{"formula": "CdPt4Zn3", "sg": "I4/mmm", "xc": "MACE-MPA-0 (machine-learned potential)", "C44 [GPa]": 62.94, "Poisson's ratio νH in the Hill approximation": 0.341, "longitudinal wave velocity of the polycrystalline aggregate [km s⁻¹]": 4.014, "transverse acoustic velocity vT in polycrystalline form [km s⁻¹]": 1.972, "elastic Debye temperature θD [K]": 265.4}
{"formula": "CaLaIr", "sg": "P3m1", "xc": "PET-MAD-S 1.6 (machine-learned potential)", "C44 [GPa]": 7.34, "Poisson's ratio νH in the Hill approximation": 0.326, "longitudinal wave velocity of the polycrystalline aggregate [km s⁻¹]": 2.528, "transverse acoustic velocity vT in polycrystalline form [km s⁻¹]": 1.283, "elastic Debye temperature θD [K]": 132.9}
{"formula": "Zr₆MnNi", "sg": "I4/mmm", "xc": "MACE-MPA-0 (machine-learned potential)", "C44 [GPa]": 40.48, "Poisson's ratio νH in the Hill approximation": 0.357, "longitudinal wave velocity of the polycrystalline aggregate [km s⁻¹]": 4.574, "transverse acoustic velocity vT in polycrystalline form [km s⁻¹]": 2.156, "elastic Debye temperature θD [K]": 267.2}
{"formula": "HfInSe2", "sg": "R-3m", "xc": "PET-OMat-S (machine-learned potential)", "C44 [GPa]": 3.78, "Poisson's ratio νH in the Hill approximation": 0.331}
{"formula": "Mo₃RuN₄", "sg": "P3̄m1", "xc": "PET-MAD-S 1.6 (machine-learned potential)", "remark": "doubtful: the cell is unstable against strain in DFT", "C44 [GPa]": 136.3, "Poisson's ratio νH in the Hill approximation": 0.316, "longitudinal wave velocity of the polycrystalline aggregate [km s⁻¹]": 6.702, "transverse acoustic velocity vT in polycrystalline form [km s⁻¹]": 3.477, "elastic Debye temperature θD [K]": 539.2}
{"formula": "BaPtGa", "sg": "P6₃/mmc", "xc": "DFT (PBEsol)", "C44 [GPa]": 11.70, "direction-averaged Drude plasma frequency [eV]": 4.547, "Drude ħω_p (ab-plane component) [eV]": 4.912, "c-axis unscreened plasma energy [eV]": 3.710, "mean ρ0 × λ over crystal directions [10⁻¹⁶ Ω m²]": 14.76, "basal-plane ρλ [10⁻¹⁶ Ω m²]": 13.82}
{"formula": "La₂InGe", "sg": "P4/mmm", "xc": "PET-MAD-S 1.6 (machine-learned potential)", "C44 [GPa]": 12.57, "Poisson's ratio νH in the Hill approximation": 0.375, "longitudinal wave velocity of the polycrystalline aggregate [km s⁻¹]": 3.370, "transverse acoustic velocity vT in polycrystalline form [km s⁻¹]": 1.508, "elastic Debye temperature θD [K]": 166.6}
{"formula": "BaAl₂HfO₆", "sg": "P4/mmm", "xc": "SevenNet-0 (machine-learned potential)", "C44 [GPa]": 91.76, "Poisson's ratio νH in the Hill approximation": 0.302, "longitudinal wave velocity of the polycrystalline aggregate [km s⁻¹]": 6.775, "transverse acoustic velocity vT in polycrystalline form [km s⁻¹]": 3.607, "elastic Debye temperature θD [K]": 543.4}
{"formula": "V₂W₃", "sg": "R3̄m", "xc": "MACE-MPA-0 (machine-learned potential)", "C44 [GPa]": 121.4, "Poisson's ratio νH in the Hill approximation": 0.354, "longitudinal wave velocity of the polycrystalline aggregate [km s⁻¹]": 5.505, "transverse acoustic velocity vT in polycrystalline form [km s⁻¹]": 2.617, "elastic Debye temperature θD [K]": 354.4}
{"formula": "In₃Ga₃P₄As₂", "sg": "P3m1", "xc": "DFT (PBEsol)", "C44 [GPa]": 29.08, "Poisson's ratio νH in the Hill approximation": 0.277, "hardness (Vickers, empirical estimate) [GPa]": 5.454, "longitudinal wave velocity of the polycrystalline aggregate [km s⁻¹]": 4.905, "transverse acoustic velocity vT in polycrystalline form [km s⁻¹]": 2.727, "elastic Debye temperature θD [K]": 315.3}
{"formula": "Sc₄Sb₂BiP", "sg": "P3̄m1", "xc": "MACE-MPA-0 (machine-learned potential)", "C44 [GPa]": 60.90, "Poisson's ratio νH in the Hill approximation": 0.257, "longitudinal wave velocity of the polycrystalline aggregate [km s⁻¹]": 4.651, "transverse acoustic velocity vT in polycrystalline form [km s⁻¹]": 2.660, "elastic Debye temperature θD [K]": 304.2}
{"formula": "Y2Zr2Ag", "sg": "I4/mmm", "xc": "SevenNet-0 (machine-learned potential)", "remark": "doubtful: it relaxed to a cell whose proportions differ from the given one's by over 8%", "C44 [GPa]": 14.29, "Poisson's ratio νH in the Hill approximation": 0.422, "longitudinal wave velocity of the polycrystalline aggregate [km s⁻¹]": 3.313, "transverse acoustic velocity vT in polycrystalline form [km s⁻¹]": 1.219, "elastic Debye temperature θD [K]": 139.4}
{"formula": "Hg₃ZnTe₄", "sg": "I4̄2m", "xc": "PET-MAD-S 1.6 (machine-learned potential)", "C44 [GPa]": 22.36, "Poisson's ratio νH in the Hill approximation": 0.337, "longitudinal wave velocity of the polycrystalline aggregate [km s⁻¹]": 2.907, "transverse acoustic velocity vT in polycrystalline form [km s⁻¹]": 1.440, "elastic Debye temperature θD [K]": 149.2}
{"formula": "Ti2AlC MAX phase", "sg": "P63/mmc", "xc": "PET-OMat-S (machine-learned potential)", "C44 [GPa]": 103.7, "Poisson's ratio νH in the Hill approximation": 0.176, "longitudinal wave velocity of the polycrystalline aggregate [km s⁻¹]": 8.417, "transverse acoustic velocity vT in polycrystalline form [km s⁻¹]": 5.277, "elastic Debye temperature θD [K]": 717.8, "expt.": "Poisson's ratio 0.169 (300 K, resonant ultrasound spectroscopy), longitudinal speed of sound 8.525 km/s (polycrystal, ultrasonic speeds of sound), transverse speed of sound 5.423 km/s (polycrystal, resonant ultrasound spectroscopy), Debye temperature 741 K (211 MAX phase, from elastic constants)"}
{"formula": "V5MnNi4", "sg": "P4/mmm", "xc": "DFT (PBEsol)", "C44 [GPa]": 98.88, "largest local spin magnetic moment μ_spin [Bohr magnetons]": 1.392}
{"formula": "Hf2TaAl", "sg": "P4/mmm", "xc": "MACE-MPA-0 (machine-learned potential)", "C44 [GPa]": 101.8, "Poisson's ratio νH in the Hill approximation": 0.327, "longitudinal wave velocity of the polycrystalline aggregate [km s⁻¹]": 4.349, "transverse acoustic velocity vT in polycrystalline form [km s⁻¹]": 2.206, "elastic Debye temperature θD [K]": 275.3}
{"formula": "YZnPb", "sg": "P6₃/mmc", "xc": "PET-OMAD-S (machine-learned potential)", "C44 [GPa]": 48.33, "Poisson's ratio νH in the Hill approximation": 0.243, "longitudinal wave velocity of the polycrystalline aggregate [km s⁻¹]": 3.581, "transverse acoustic velocity vT in polycrystalline form [km s⁻¹]": 2.086, "elastic Debye temperature θD [K]": 241.1}
{"formula": "CaAuAs", "sg": "P63mc", "xc": "DFT (r2SCAN)", "remark": "doubtful", "C44 [GPa]": 23.81, "Poisson's ratio νH in the Hill approximation": 0.290, "longitudinal wave velocity of the polycrystalline aggregate [km s⁻¹]": 3.843, "transverse acoustic velocity vT in polycrystalline form [km s⁻¹]": 2.090, "elastic Debye temperature θD [K]": 246.3}
{"formula": "Sc2Ni3Cu3", "sg": "R32", "xc": "MACE-MPA-0 (machine-learned potential)", "C44 [GPa]": 34.28, "Poisson's ratio νH in the Hill approximation": 0.394, "longitudinal wave velocity of the polycrystalline aggregate [km s⁻¹]": 4.767, "transverse acoustic velocity vT in polycrystalline form [km s⁻¹]": 1.993, "elastic Debye temperature θD [K]": 279.3}
{"formula": "VPtGa", "sg": "F4̄3m", "xc": "DFT (r2SCAN)", "C44 [GPa]": 78.41, "Poisson's ratio νH in the Hill approximation": 0.346, "longitudinal wave velocity of the polycrystalline aggregate [km s⁻¹]": 4.939, "transverse acoustic velocity vT in polycrystalline form [km s⁻¹]": 2.397, "elastic Debye temperature θD [K]": 313.9}
{"formula": "InGaMgSe₄", "sg": "R3m", "xc": "DFT (r2SCAN)", "C44 [GPa]": 12.58, "Poisson's ratio νH in the Hill approximation": 0.307, "longitudinal wave velocity of the polycrystalline aggregate [km s⁻¹]": 3.642, "transverse acoustic velocity vT in polycrystalline form [km s⁻¹]": 1.921, "elastic Debye temperature θD [K]": 216.1}
{"formula": "Sb₃O₄I", "sg": "P4/mmm", "xc": "MACE-MPA-0 (machine-learned potential)", "C44 [GPa]": 18.80, "Poisson's ratio νH in the Hill approximation": 0.322, "longitudinal wave velocity of the polycrystalline aggregate [km s⁻¹]": 4.317, "transverse acoustic velocity vT in polycrystalline form [km s⁻¹]": 2.213, "elastic Debye temperature θD [K]": 281.2}
{"formula": "Ta₄VMn₅", "sg": "P4/mmm", "xc": "PET-OMat-S (machine-learned potential)", "C44 [GPa]": 78.51, "Poisson's ratio νH in the Hill approximation": 0.302, "longitudinal wave velocity of the polycrystalline aggregate [km s⁻¹]": 5.386, "transverse acoustic velocity vT in polycrystalline form [km s⁻¹]": 2.866, "elastic Debye temperature θD [K]": 396.5}
{"formula": "Hg₄SSeTe₂", "sg": "P3m1", "xc": "Stillinger-Weber (force field)", "C44 [GPa]": 15.25, "Poisson's ratio νH in the Hill approximation": 0.350, "longitudinal wave velocity of the polycrystalline aggregate [km s⁻¹]": 2.946, "transverse acoustic velocity vT in polycrystalline form [km s⁻¹]": 1.416, "elastic Debye temperature θD [K]": 152.7}